DFT results

r2SCAN+U+rVV10 predicts that KCrVCl6 [P-31c, #163] has a formation energy of -1.7 eV/atom.
PET-OMat-S (machine-learned potential) predicts that SrNi2As2 [P-3m1] has a formation energy of -0.6 eV/atom.
r²SCAN gives Co6Al19 [C2/m, #12] a formation energy of -0.3 eV/atom.
r²SCAN gives K3NaZn2F9 [P-3m1, #164] a formation energy of -2.7 eV/atom.
MACE-MPA-0 (machine-learned potential) gives Ti2Ni2Zn3 [R-3m, #166] a formation energy of -0.3 eV/atom.
r2SCAN+rVV10 predicts that YbYI5 [Cmcm, #63] has a formation energy of -1.6 eV/atom.
r²SCAN gives Dy2Sn2O7 [Fd-3m, #227] a formation energy of -2.9 eV/atom. Experimentally, it has a formation enthalpy of -3072 kJ/mol (drop solution calorimetry with the oxides' enthalpies).
HSE06 predicts that B2Al3P3Sb2 [R3m, #160] has a formation energy of -0.1 eV/atom.
BLYP predicts that CdZrZnSn [Pmmm, #47] (remark: doubtful: it includes the strain energy of another functional's geometry) has a formation energy of -0.1 eV/atom.
r²SCAN gives NiInC [Pm] a formation energy of -0.1 eV/atom.
SevenNet-0 (machine-learned potential) gives ScNi4Cu [F-43m] a formation energy of -0.3 eV/atom.
vdW-DF-cx predicts that Pb3O2(OH)2 [R3c, #161] has a formation energy of -1.1 eV/atom.
r²SCAN gives YAgSe2 [R-3m, #166] a formation energy of -1.4 eV/atom.
r²SCAN gives RbBF4 [Pnma] a formation energy of -3.3 eV/atom. Experimentally, it has a formation enthalpy of -1880 kJ/mol (298.15 K, National Bureau of Standards critical evaluation of thermochemical measurements).
r²SCAN gives Mg5O3 [P-3m1, #164] a formation energy of -2.2 eV/atom.
SevenNet-l3i5+D3(BJ) (machine-learned potential) gives ZnHgSe2 [P3m1] a formation energy of -0.4 eV/atom.
r²SCAN gives Mg5Ir6Al [Immm, #71] a formation energy of -0.5 eV/atom.
PET-OMat-S (machine-learned potential) predicts that Ta7Mo [I4/mmm, #139] has a formation energy of 0.0 eV/atom.
r²SCAN predicts that BaMoAgP3 [Pc, #7] has a formation energy of -0.7 eV/atom.
AM05 predicts that Sn3Si4Ge7 [R3m] (R3m order with 43% unlike pairs) has a formation energy of 0.1 eV/atom.
r2SCAN+U predicts that SrFeSbO5 [Pbam] has a formation energy of -2.1 eV/atom.
r2SCAN+rVV10 gives CsUH2Br8 [P-1, #2] a formation energy of -1.2 eV/atom.
r²SCAN predicts that Ba5(BO3)3(CN) [C2221, #20] has a formation energy of -2.7 eV/atom.
LAK gives LiSrAlF6 [P-31c, #163] a formation energy of -3.9 eV/atom.
r2SCAN+rVV10 predicts that NaCl-type HfC has a formation energy of -1.1 eV/atom. In the lab, HfC (Fm-3m) shows a formation enthalpy of -55 kcal/mol (cubic face-centered).
TM gives Mg2BiI [P4/mmm, #123] a formation energy of -0.4 eV/atom.
r²SCAN gives Y2Co3Si6 [P-3m1, #164] a formation energy of -0.7 eV/atom.
HSE06 predicts that CaGa4O7 [C2/c, #15] has a formation energy of -2.2 eV/atom.
PBEsol predicts that Ta2V3C2N3 [P-6m2, #187] has a formation energy of -0.8 eV/atom.
r²SCAN predicts that Y6Zn5Ge [Cmmm, #65] has a formation energy of -0.5 eV/atom.
PBEsol gives Ga5NPAs3 [P1, #1] (P1 order with 40% unlike pairs) (remark: doubtful: it relaxed to a cell whose proportions differ from the given one's by over 8%) a formation energy of -0.3 eV/atom.
MACE-MPA-0 (machine-learned potential) predicts that BaSr5O6 [P-62m] has a formation energy of -2.7 eV/atom.